First-principles data

Formula & Symmetry & Theory & Result & experiment \\
\hline
TlMnGeSe3 & P21/m & r2SCAN+rVV10 & largest spin moment within a sphere 3.94 μB & - \\
hexagonal SrRu$_2$O$_6$ & P6$_3$/mcm, #193 & r2SCAN meta-GGA & largest spin moment within a sphere 1.41 μB; best other order less best altermagnet -147 meV per magnetic atom & SrRu2O6 (P-31m): ordered moment 1.425 μB (for Ru, 7.5 K, neutron powder diffraction) \\
triclinic CrCoIr$_3$ & P$\bar{1}$, #2 & r2SCAN meta-GGA & largest spin moment within a sphere 2.26 μB & - \\
orthorhombic Co$_3$(BO$_3$)$_2$ & P2$_1$2$_1$2, #18 & r2SCAN+U & largest spin moment within a sphere 2.63 μB; best other order less best altermagnet -0.9 meV per magnetic atom & - \\
ZnMnGeO4 & Pnma & r2SCAN+U & largest spin moment within a sphere 4.24 μB; best other order less best altermagnet -2.3 meV per magnetic atom & - \\
orthorhombic perovskite CaCrO$_3$ & - & r2SCAN+U & largest spin moment within a sphere 1.63 μB; mean spin splitting in the top 1 eV of filled states 0.014 eV; mean spin splitting in the bottom 1 eV of empty states 0.012 eV & ordered moment 1.2 μB (perovskite, for Cr, quoted experimental value) \\
FePt12Sn3 & P4/mmm & r2SCAN meta-GGA & largest spin moment within a sphere 3.69 μB & - \\
Cs2PdRh2S4 & Fmmm & r2SCAN+rVV10 & largest spin moment within a sphere 0.67 μB; best other order less best altermagnet -80 meV per magnetic atom & - \\
Mn2Au & I4/mmm & r2SCAN meta-GGA & largest spin moment within a sphere 3.99 μB & ordered moment 4.56 μB (single crystal, for Mn, 295 K, single-crystal neutron diffraction) \\
monoclinic HfVO$_4$ & P2/c, #13 & r2SCAN+U & largest spin moment within a sphere 0.78 μB & - \\
orthorhombic Sr$_2$ScSb$_2$ & Ibam, #72 & r2SCAN+rVV10 & largest spin moment within a sphere 0.55 μB & - \\
PaMo5O16 & P2 & r2SCAN+U & largest spin moment within a sphere 0.43 μB & - \\